- NiRhAs in P4/nmm: DFT (r2SCAN) volume per atom 13.1 Å3/atom [experiment: volume = 13.05 Å³/atom (diffraction)]
- triclinic C12H10ClN3O4 in #2: r²SCAN+rVV10 volume per atom 9.8 Å3/atom
- triclinic Hg2Co3O8 in #2: r²SCAN+U volume per atom 11.2 Å3/atom
- trigonal CsCa2NH2 in #164: r²SCAN+rVV10 volume per atom 18.9 Å3/atom
- orthorhombic CaPd5Bi2 in #71: DFT (r2SCAN) volume per atom 20.1 Å3/atom
- rhombohedral SiP2S6 in #146: r²SCAN+rVV10 volume per atom 20.5 Å3/atom
- zinc-blende ZnO, -2.4% uniaxial deformation along [001]: hybrid DFT (HSE06) volume per atom 11.9 Å3/atom [experiment: unstrained ZnO (P63mc): volume = 11.90 Å³/atom (298 K, diffraction)]
- rhombohedral RhPdPt2 in #166: DFT (r2SCAN) volume per atom 14.9 Å3/atom